Calculated properties

[DFT-r2SCAN] Ba4Fe3S6F4 in Pnma: theoretical smallest direct gap = 0.99 eV
[DFT-r2SCAN] tetragonal AuSn in I4/mmm, no. 139: electronic density of states at the Fermi level N(EF) = 0.45 per eV per atom
[r2SCAN+rVV10 shifted to the HSE06 gap] monoclinic NaH₂Cl₃ in P2₁/m, no. 11: photon energy hν at the 1 per micron onset of direct absorption = 6.90 eV, theoretical absorption onset relative to the band gap = 0.26 eV, photon energy hν at the 10 per micron onset of direct absorption = 7.38 eV, direct-transition absorption coefficient α(589 nm) = 0.00 per μm, ideal PCE at 0.5 μm absorber thickness (direct transitions only) = 0.0 %
[DFT-HSE06] hexagonal La₃Rh₂PtSn₃ in P6̄2m, no. 189: DOS within ~0.2 eV of EF = 0.454 states/eV per atom
[PBEsol+U] double perovskite Ba₂CoWO₆ (remark: on the crystal relaxed again in that, with a U of 3.32 eV on Co and 6.2 eV on W): static k value = 23.8 [experimental value: Ba(Co0.5W0.5)O3 (alloy, Fm-3m): static permittivity = 19 (ceramic, at microwave frequency)]
[DFT-r2SCAN] monoclinic In₅Ga₆Sn in C2/m, no. 12, Mössbauer signal from 119Sn nuclei: δ(Sn) relative to CaSnO₃ or SnO₂ = 2.70 mm/s, Sn Mössbauer ΔEQ = -0.48 mm/s, EFG tensor eigenvalue Vzz for Sn = 5.75 ×10²¹ V/m², Sn-site field-gradient asymmetry parameter = 0.18
[r2SCAN+rVV10] CsTmZnS3 in Cmcm: EFG tensor eigenvalue Vzz for Cs = 7.44 ×10²¹ V/m², Cs-site field-gradient asymmetry parameter = 0.40, magnitude of the Cs quadrupole coupling constant = 0.617 MHz, highest NQR transition frequency for Cs = 0.130 MHz, EFG tensor eigenvalue Vzz for Zn = -4.54 ×10²¹ V/m², Zn-site field-gradient asymmetry parameter = 0.04
[r2SCAN with HSE06 band edges] orthorhombic Ga₂GeO₅ in Cmcm, no. 63, Ge vacancy defect: emission linewidth at room temperature for hole capture by the -2 charge state = 0.73 eV
[r2SCAN+rVV10] monoclinic C₁₆H₁₀CoN₁₂ in C2/m, no. 12: cell volume per atom = 11.2 Å3/atom [experimental value: volume = 11.77 Å³/atom (293 K, diffraction)]
[r2SCAN+rVV10 with HSE06 band edges] Sc₅Si₃ (0001) (P6₃/mcm) deposited on CaF₂ (111) (Fm3̄m) (remark: this method failed a lab check: a barrier's change between two metals on one substrate): Schottky barrier Φn = 2.58 eV, Schottky barrier Φp = 6.91 eV
[PBEsol+SOC] tetragonal Mn₄Al₃Si in P4/mmm, no. 123: DOS within ~0.2 eV of EF = 0.839 states/eV per atom, largest single-site spin moment (m_max) = 1.920 Bohr magnetons, largest absolute orbital contribution to an atom's magnetic moment = 0.044 Bohr magnetons
[r2SCAN+rVV10 with HSE06 band edges] metacinnabar (HgS), Li incorporated on the Hg sublattice, at the chemical potential limit most favorable to the defect: formation energy (EF = Eg/2) = 0.55 eV